Crystal  Symmetry  Case  Method  Remark  Bulk modulus B [GPa]  measured
NbIr  No. 123  -  revPBE+D3  -  289  bulk modulus 301 GPa (CuAu type)
eitelite Na2Mg(CO3)2  -  r²SCAN-relaxed geometry  AFQMC, under hydrostatic pressure  in a supercell of 11 atoms, carried to the infinite crystal by the RPA  70  bulk modulus 71.1 GPa (single crystal, synchrotron single-crystal XRD in a diamond-anvil cell to 13.7 GPa)